Within r²SCAN+U, BFO [Pm] is found to have a computed electronic band gap of 2.44 eV.
Within hybrid DFT (HSE06), C15 ScIr2 [Fd-3m] (on the lattice of UIr2) is found to have a computed electronic band gap of 0.00 eV. When unstrained ScIr2 (Fd-3m) is measured, the band gap is 0 eV (a metal, no gap).
Within DD-r²SCANH with spin-orbit coupling, GeMoSi2Te3O2F16 [C2] is found to have a computed electronic band gap of 3.74 eV.
Within DFT-PBEsol, L12 NbRh3 (+3% (110) biaxial strain) is found to have a computed electronic band gap of 0.00 eV.
Within DFT (r2SCAN), Zr10BSb6 [P-31m] is found to have a computed electronic band gap of 0.00 eV.
SrGeN2 [C2/c] was studied in hybrid DFT (HSE06), where its computed electronic band gap equals 3.64 eV.
Hg7S2Se3Te2 [R3m] (in the Cd7S2Se3Te2 lattice) was studied in AK13, where its computed electronic band gap equals 0.00 eV.
Within HLE16, AuAsO4 [I-4] is found to have a computed electronic band gap of 1.71 eV.
The (11-20) surface of Rb2K2BeAs2 [R-3m] (14.2 Å film) was studied in WC (remark: doubtful: the gap is so narrow that the bands may be crossed or inverted), where its computed electronic band gap equals 0.05 eV.
KYSiS4 [P21] was studied in hybrid DFT (HSE06), where its computed electronic band gap equals 3.82 eV.
Within DFT (r2SCAN), In4Al3P6As [Cm] (in the In4Al3P6Sb lattice) is found to have a computed electronic band gap of 1.68 eV.
Ca3La2 [C2/m] was studied in DFT-PBEsol, where its computed electronic band gap equals 0.00 eV.